Calculated properties

Rb2SeI2Br4 [I4/m] by r2SCAN+rVV10 (remark: without LO-TO splitting) → maximum zone-center phonon frequency (no LO-TO splitting) 208 1/cm
CdGa2Ge2Te2Br2 [P-3m1] by r2SCAN+D4 → ΔH_f -0.5 eV atom⁻¹
TaKSe3 [Pnma] by r2SCAN+rVV10 → D_calc 5.54 g/cm³, E_coh per atom 4.56 eV atom⁻¹, DOS(E_F) 0.16 per eV per atom
cubic strontium difluoride [Fm-3m], at 10 GPa by PBEsol → calculated bandgap 7.6 eV
Cd2SrSb2 [P-3m1] by r2SCAN → ΔH_f -0.7 eV atom⁻¹
NbHfN2 [P-6m2], on the lattice of HfWN2 by PBEsol → average nearest-neighbor distance ⟨d_NN⟩ 2.215 Å, ⟨d⟩ from the Nb site to its 6 NNs 2.199 Å
Ga3Na2N3 [P3m1] by r2SCAN, for the best-conducting or the mean polarisation → interband onset energy (interband ε₂ = 1, best-conducting or average polarisation) 0.33 eV, energy ħω_pl of the lowest plasma resonance (highest-conductivity or mean polarisation) 1.72 eV
AlCu3Pd3Fe [P-4m2] by PBE → magnetic moment per atom 0.5 Bohr magnetons per atom
tiemannite (mercuric selenide) by PBEsol → atomic volume 29 Å3/atom; vs lab value: volume 28.15 Å³/atom (diffraction)
Ti3P [I-4] by r2SCAN+rVV10 → atomic volume 15 Å3/atom
fluorite-type Ga2Pt [Fm-3m], +1% biaxial strain in the (110) plane by PBE → average DOS within approximately ±0.2 eV of the Fermi level 0.439 states/eV per atom, mean carrier speed at the Fermi energy 9.355 10⁵ m/s, average in-plane stress (tensile positive) 1.557 GPa
cubic Laves phase Al2Eu by r2SCAN → K_0 61 GPa
AgLi5As2 [R-3m] by HSE06 → calculated bandgap 0.7 eV
wurtzite aluminium nitride, -1.2% biaxial strain in the (0001) plane by PBEsol → atomic volume 10 Å3/atom; vs lab value: unstrained AlN (P63mc): volume 10.43 Å³/atom (diffraction)
Cu3In2YO6 [C2/m] by PBEsol+U → calculated bandgap 1.1 eV
PbSi2 [C2/m], +1.6% biaxial strain in the (001) plane by PET-OMat-S (machine-learned potential) → E_strain 4.119 meV atom⁻¹, average in-plane stress (tensile positive) 1.540 GPa